Computed values

r2SCAN gives PaGeO4Cl [C2/m, no. 12] a volume of 16 Å^3/atom.
r2SCAN predicts that TaWRu4Pt2 [C2/m, no. 12] has a volume of 15 Å^3/atom.
HSE06 predicts that Ba5Sb2OTe [P4/mmm, no. 123] has a volume of 38 Å^3/atom.
r2SCAN predicts that Ba2AgReO6 [Fm-3m, no. 225] has a volume of 15 Å^3/atom.
r2SCAN predicts that Li4PdSn [Cmcm] has a volume of 16 Å^3/atom.
r2SCAN+U gives BiCoSeO6 [P-31c] a volume of 12 Å^3/atom.
r2SCAN predicts that Ir3B2 [Fdd2, no. 43] has a volume of 12 Å^3/atom.
PBEsol predicts that MgAlY6C2 [P4/mmm, no. 123] (2 + 2 superlattice) has a volume of 23 Å^3/atom.
r2SCAN gives CaNi3ZnC [P6/mmm, no. 191] a volume of 13 Å^3/atom.
r2SCAN gives Cu3Au-type MnPd3 a volume of 15 Å^3/atom. As measured, MnPd3 (I4/mmm) has a volume of 14.83 Å³/atom (diffraction).
r2SCAN gives MgYAl4 [P-3m1, no. 164] a volume of 19 Å^3/atom.
r2SCAN gives Ni3MnO7 [P-1, no. 2] a volume of 9 Å^3/atom.